{"compound": "β-Li3PO4", "method": "DFT-HSE06", "calculated band gap [eV]": 8.0, "experiment": "Li3PO4 (Pnma): optical gap = 8.37 eV (single crystal, 78 K, optical absorption edge at K = 100 cm-1)"}
{"compound": "LaPb3", "space_group": "Pm-3m", "method": "WC", "calculated band gap [eV]": 0.0, "experiment": "band gap = 0 eV (a metal, no gap)"}
{"compound": "SnBr2", "space_group": "P-3m1", "method": "r2SCAN+rVV10", "calculated band gap [eV]": 2.1, "experiment": "SnBr2 (Pnma): band gap = 3.4 eV"}
{"compound": "NaAgTe", "space_group": "P6_3mc", "method": "DFT-HSE06", "calculated band gap [eV]": 1.2}
{"compound": "TiN", "system": "same cell size and shape as TiC", "method": "DFT-PBEsol", "calculated band gap [eV]": 0.0, "experiment": "unstrained TiN (rock-salt (B1), Fm-3m): band gap = 0 eV (a metal, no gap)"}
{"compound": "Ba2BiSbO6", "space_group": "R-3", "method": "DFT-HSE06", "calculated band gap [eV]": 2.9}
{"compound": "NdMg7", "space_group": "Fm-3m", "method": "DFT-PBE", "remark": "4f levels left out", "calculated band gap [eV]": 0.0}
{"compound": "Bi2ScO4Br", "space_group": "P4/mmm", "method": "DFT-HSE06", "calculated band gap [eV]": 2.6}
{"compound": "Mg2C", "space_group": "Fm-3m", "method": "DFT-r2SCAN", "calculated band gap [eV]": 1.1}
{"compound": "La2CdPtO6", "space_group": "P2_1/c", "method": "r2SCAN+rVV10", "calculated band gap [eV]": 2.1}
{"compound": "RbLaO2", "space_group": "R-3m", "method": "WC", "calculated band gap [eV]": 3.4}
{"compound": "antifluorite Li2Te", "space_group": "Fm-3m", "system": "at 1.5 GPa", "method": "GW (G₀W₀@PBE)", "calculated band gap [eV]": 3.5}
{"compound": "ordered In0.5Ga0.5S", "system": "2D form", "method": "DFT-PBE", "calculated band gap [eV]": 1.9}
{"compound": "Fe2P-type HfO2", "method": "DFT-PBE", "calculated band gap [eV]": 2.2, "experiment": "HfO2 (phase not stated): band gap = 5.8 eV"}
{"compound": "KTaN2", "space_group": "P63/mmc", "method": "DFT-HSE06", "calculated band gap [eV]": 2.1, "experiment": "KTaN2 (Pbca): band gap = 2.5 eV (powder, diffuse reflectance)"}
{"compound": "MgZrGa2", "space_group": "P4/mmm", "method": "DFT-PBEsol", "calculated band gap [eV]": 0.0}
{"compound": "Pd6GeSi2", "space_group": "P-62m", "system": "uniaxial strain ∥ [11-20]: +1.5%", "method": "DFT-PBEsol", "calculated band gap [eV]": 0.0}
{"compound": "Ga3AlN2P2", "space_group": "Cm", "system": "under +0.75% shear between [010] and [100]", "method": "WC", "calculated band gap [eV]": 0.0}
{"compound": "CsScH4", "space_group": "P4/mmm", "method": "DFT-HSE06", "calculated band gap [eV]": 2.7}
{"compound": "InCr3Se6", "space_group": "R-3", "method": "DFT-HSE06", "calculated band gap [eV]": 0.5}
{"compound": "Sr6Si2NH", "space_group": "P4/m", "method": "DFT-r2SCAN", "calculated band gap [eV]": 0.6}
{"compound": "BaLu2F8", "space_group": "C2/m", "method": "DD-r2SCANH with spin-orbit coupling", "calculated band gap [eV]": 12.3}
{"compound": "ZnGeO3", "space_group": "R-3c", "method": "DFT-HSE06", "calculated band gap [eV]": 3.8}
{"compound": "KPbPS4", "space_group": "Pnma", "method": "r2SCAN+rVV10", "calculated band gap [eV]": 2.7}
{"compound": "LiAgF4", "space_group": "P2_1/c", "method": "HSE06@PBE", "calculated band gap [eV]": 3.8}
{"compound": "B3 AlP", "system": "+2% (001) biaxial strain", "method": "WC", "calculated band gap [eV]": 1.2, "experiment": "unstrained AlP (F-43m): band gap = 2.45 eV (300 K, indirect)"}
{"compound": "K2NaBa2Bi3", "space_group": "I-42m", "method": "DFT-HSE06", "calculated band gap [eV]": 0.1}
{"compound": "LiGaO2", "space_group": "P63/mmc", "method": "DFT-HSE06", "calculated band gap [eV]": 4.5, "experiment": "LiGaO2 (Pna21): band gap = 5.6 eV (powder, optical band gap)"}
{"compound": "CsRbPbI6", "space_group": "F-43m", "method": "r2SCAN+rVV10", "calculated band gap [eV]": 0.0}
{"compound": "ScWC2", "space_group": "P63/m", "method": "DFT-PBEsol", "calculated band gap [eV]": 0.0}
{"compound": "Cs3RbS", "space_group": "Pm-3m", "method": "r2SCAN+rVV10", "calculated band gap [eV]": 0.0}
{"compound": "RbAu(SO4)2", "space_group": "P-1", "method": "DFT-HSE06", "calculated band gap [eV]": 3.6}